r2SCAN run on Ag₃CuMg₅Dy [P4mm] finished: V/N = 19 Å³/atom
PBE run on NbSiAs [P4/nmm] finished: DOS near EF (about ±0.2 eV) = 0.211 states/eV per atom
GW (G0W0 from PBE) run on Ga2BP3 [P3m1] finished: calculated E_gap = 1.5 eV
r2SCAN run on PdRaO₂ [Cmcm], temperature: 300 finished: lattice thermal conductivity along the most conductive direction at 300 K (BTE, r2SCAN) = 10.77 W m⁻¹ K⁻¹, smallest principal value of the lattice thermal conductivity tensor at 300 K calculated with the r²SCAN functional = 3.73 W m⁻¹ K⁻¹, κph anisotropy (most conductive over least conductive direction) at T = 300 K in r2SCAN = 2.9, Tr(κL)/3 of the isotopically pure material at 300 K (BTE, r2SCAN functional) = 6.51 W m⁻¹ K⁻¹, r2SCAN average phonon linewidth-to-frequency ratio at 300 K = 2.4 %, fractional contribution of intermode tunnelling to κph at T = 300 K from the phonon Boltzmann equation in r2SCAN = 2 %
HSE06@PBE run on Ge₂BiSbS₅ [Cm], -1.5% [001] uniaxial strain, lateral dimensions fixed finished: calculated direct band gap = 0.715 eV
PBE run on DyPtAuIn [P42/mmc] finished: shear modulus μ = 21 GPa, elastic modulus (E) = 58 GPa
r2SCAN run on CsMg(N3)3 [R-3m] finished: formation enthalpy = 0.0 eV/atom
r2SCAN run on AlTaWTi [F4̄3m], keeping the TiWMoAl lattice finished: lowest optical-branch frequency at the BZ center (negative for an imaginary mode) = 154.5 1/cm
vdW-DF run on CoNiSi₂ [P4/mmm] finished: DOS near EF (about ±0.2 eV) = 0.617 states/eV per atom, average electron speed at the Fermi level = 3.793 10⁵ m/s
PBE run on Mn₂Mg₂B [Cmcm] finished: V/N = 14 Å³/atom
r²SCAN+rVV10 run on Sn₂Hg₃Cs₂S₈ [P1̄] finished: highest hole effective mass in any crystal direction = 7.37 mₑ, energy separation to the next band at the valence band maximum = 0.19 eV, closest approach in energy of the next band to the lowest conduction band in the vicinity of the CBM = 0.60 eV, minimum splitting between the top two valence bands near the VBM = 0.03 eV
r²SCAN+rVV10 run on Bi₄BaO₆Cl₂ [I4/mmm] finished: density ρ = 7.80 g cm⁻³, signed distance to the hull of all other phases (positive above) = 132 meV atom⁻¹, cohesive energy of the solid = 4.10 eV/atom, total DOS at the Fermi energy = 0.08 per eV per atom
r2SCAN run on cubic ReO3 [Pm-3m] finished: V/N = 13 Å³/atom [experiment: volume = 13.02 Å³/atom (diffraction)]
PBE run on ordered SrSe₀.₂₅S₀.₇₅ [Pm3̄m] finished: me* = 0.38 mₑ
r²SCAN+rVV10 run on LaAuSb [P63/mmc] finished: calculated E_gap = 0.0 eV
LDA run on ordered Mg₀.₅Zn₀.₅O [Cm] finished: me* = 0.25 mₑ